According to PET-OMat-S (machine-learned potential), GaAlAsBi [#160] has a V/N of 28 Å^3/atom.

At the MACE-MPA-0 (machine-learned potential) level, Gd2Cu2In [P4/mbm] shows a V/N of 22 Å^3/atom.

According to HSE06, BaSr$_{2}$Hg$_{4}$ [#71] ((001) in-plane biaxial strain of -3%) has a V/N of 33 Å^3/atom.

At the GFN1-xTB (tight binding) level, alpha-CV$_{2}$ shows a V/N of 11 Å^3/atom. In the lab, CV2 (Pbcn) shows a volume of 10.99 Å³/atom (diffraction).